## CuTi2P3 in P-4m2, no. 115
PET-OMAD-S (machine-learned potential) results
V/N: 13.9 Å³/atom

## Sc5Ge3 in P63/mcm, +2.4% uniaxial strain along [1-100]
PBEsol results
V/N: 19.8 Å³/atom

## hetaerolite (zinc manganese oxide)
r2SCANh results
V/N: 10.7 Å³/atom
expt.: volume 10.80 Å³/atom (diffraction)

## Ca2LaPt2 in I4/mmm, no. 139
SCAN+rVV10 results
V/N: 25.0 Å³/atom

## CdIn4P4Se in R3m
r2SCAN results
V/N: 26.3 Å³/atom

## MgZnC2N4 in R-3m, no. 166
PBEsol results
V/N: 10.7 Å³/atom

## CdCl2 (cadmium(II) chloride) in P-3m1, no. 164
r2SCAN+D3(BJ) results
V/N: 24.7 Å³/atom
expt.: CdCl2 (R-3m): volume 24.94 Å³/atom (diffraction)

## NaGeTaO5 in C2/c, no. 15
r2SCAN results
V/N: 12.8 Å³/atom
expt.: volume 12.88 Å³/atom (295 K, diffraction)